- C8H10Se4 (space group P21): MACE-MPA-0+D3(BJ) (machine-learned potential) B_0 8 GPa
- orthorhombic RbKS (space group Pnma, No. 62), Sr substitutional on K, under the most favorable growth conditions for the defect: r2SCAN+rVV10 with HSE06 band edges formation energy with the Fermi level at midgap -0.43 eV
- C25H28N2O12S2 (space group P1): r2SCAN+rVV10 E_hull 206 meV atom⁻¹, cohesive energy 4.85 eV atom⁻¹, calculated density 1.55 g/cm³
- trigonal LaCr(PO4)2 (space group P-3, No. 147): r2SCAN+U shifted to the HSE06 gap long-wavelength index of refraction 1.80, electronic contribution to the dielectric constant 3.23, index of refraction at 589 nm 1.82, birefringence in the long-wavelength limit 0.024, birefringence at a wavelength of 589 nm 0.025, V-number 51
- monoclinic Ge3Se2S (space group C2/m, No. 12): HSE06 calculated minimum direct band gap 0.16 eV, calculated electronic band gap E_g with SOC included 0.13 eV, calculated direct band gap with SOC 0.13 eV
- tetragonal W4Ge3 (space group P4/nmm, No. 129): r2SCAN calculated density 14.79 g/cm³, energy above the convex hull of competing phases 96 meV atom⁻¹, cohesive energy 6.12 eV atom⁻¹, density of states at the Fermi level 0.21 per eV per atom
- cubic MnFeCoGe (space group F-43m, No. 216): r2SCAN plasma energy ħω_p 2.04 eV, rms band velocity at the Fermi level 1.95 ×10⁵ m/s, ρλ 25.5 ×10⁻¹⁶ Ω m², spin polarisation of the current 69 %
- layered perovskite Sr2RuO4 (space group I4/mmm), (100) surface, 9.6 Å film: HISS+SOC (remark: doubtful) calculated minimum direct band gap 1.134 eV
- monoclinic InC2 (space group C2/m, No. 12): r2SCAN+rVV10 calculated density 5.10 g/cm³, energy above the convex hull of competing phases 26 meV atom⁻¹, cohesive energy 6.00 eV atom⁻¹, density of states at the Fermi level 0.17 per eV per atom
- AlGe2Si2As (space group P3m1), temperature: 300, mass of: Si, mass: 56.0: Boltzmann equation in r2SCAN, with Si's mass set to 56 wave-like tunneling fraction of the lattice thermal conductivity at room temperature from the Boltzmann transport equation in r2SCAN with the mass of one element altered 0.28 %, four-phonon scattering fraction for heat-carrying modes at room temperature from the Boltzmann transport equation with r2SCAN and an altered atomic mass for one element 7.3 %, mean free path above which phonons carry half of the heat at room temperature (Boltzmann transport equation, r²SCAN, altered mass for one element) 389.7 nm, a-axis lattice thermal conductivity κ_lat at room temperature with mass substitution on one element (r2SCAN, phonon BTE) 64.02 W/(m·K), phonon thermal conductivity along the b axis at room temperature from r²SCAN Boltzmann transport calculations with the mass of one atomic species modified 64.02 W/(m·K), κ_ph ∥ c (300 K, phonon BTE, DFT-r2SCAN, modified mass for one element) 56.05 W/(m·K)
- CsCl-type cobalt monosilicide (space group Pm-3m, No. 221), +1% [001] uniaxial strain: PBEsol (remark: without LO-TO splitting) highest-frequency Γ mode without LO–TO splitting 289 cm⁻¹; vs measured: unstrained CoSi (P213): highest zone-centre phonon = 420 cm⁻¹ (single crystal, infrared reflectivity)
- tetragonal NaAgAlF6 (space group P42nm, No. 102): r2SCAN E_hull 52 meV atom⁻¹, cohesive energy 4.22 eV atom⁻¹, calculated density 4.05 g/cm³
- Ca1.75Y0.25Ru2O7 (space group Fd-3m, No. 227), random substitutional alloy: r2SCAN average yttrium–oxygen nearest-neighbour (NN) separation 2.16 angstrom, average calcium–oxygen nearest-neighbour (NN) separation 2.21 angstrom
- CaSc3N (space group Pm-3m): PBEsol electronic density of states near the Fermi level (within about 0.2 eV) 1.381 states/eV per atom, Hill shear modulus 30.45 GPa, Young's modulus E in the Hill approximation 80.30 GPa, single-crystal elastic constant C11 96.25 GPa, single-crystal elastic constant C12 62.52 GPa, single-crystal elastic constant C44 45.21 GPa
- Cd2Os2O7 (space group Fd-3m): r2SCAN Os-site μ_spin magnitude (incl. SOC) 1.01 μ_B
- Zr5Pb3S (space group P63/mcm): r2SCAN number of electrons in occupied 4d states per Zr atom 3.1, mean energy of the filled zirconium 4d states measured from the Fermi level -2.07 eV, number of electrons in occupied 6s states per Pb atom 1.4, mean energy of the filled lead 6s states measured from the Fermi level -9.46 eV, number of electrons in occupied 6p states per Pb atom 3.0, mean energy of the filled lead 6p states measured from the Fermi level -2.80 eV
- tetragonal copper magnesium tin selenide (space group I-42m, No. 121), electron carriers: HSE06 with spin–orbit coupling Seebeck coefficient (1e+18 cm⁻³ doping, 300 K) -238 μV K⁻¹, Seebeck coefficient (1e+19 cm⁻³ doping, 300 K) -86 μV K⁻¹, Seebeck coefficient (1e+20 cm⁻³ doping, 300 K) -28 μV K⁻¹
- rhombohedral Pr4Si3S12 (space group R3c, No. 161): r2SCAN largest ω_LO among the polar modes 568 cm⁻¹
- monoclinic CoRh3Ir4 (space group C2/m, No. 12): r2SCAN Fermi-level density of states 1.01 per eV per atom
- non-crystalline 51.5SiO2-15.6Y2O3-28.7ZrO2-4.2B2O3 (mol%): r2SCAN+rVV10 (remark: a learned potential made the glass) c_v (harmonic, 100 K) 0.213 kJ/(kg K), c_v (harmonic, 150 K) 0.328 kJ/(kg K), c_v (harmonic, 200 K) 0.419 kJ/(kg K), c_v (harmonic, 250 K) 0.490 kJ/(kg K), c_v (harmonic, 300 K) 0.546 kJ/(kg K), c_v (harmonic, 400 K) 0.627 kJ/(kg K)
- TlSbTeO6 (space group P312): PBEsol (remark: without LO-TO splitting) highest-frequency Γ mode without LO–TO splitting 645 cm⁻¹
- hexagonal Hf6CoBi2 (space group P-62m, No. 189): r2SCAN CIE 1976 lightness 76, color coordinate a* 1, CIELAB b* 2, chroma C* 3
- rhombohedral CaLa2ZrO6 (space group R3, No. 146): HSE06 calculated band-gap energy 5.97 eV
- rhombohedral Sc8C4N (space group R-3m, No. 166), Al at infinite dilution: r2SCAN (remark: it replaces Sc; with a chemical potential of -0.36 eV for the replaced atom) dissolution energy from the elemental solute -0.30 eV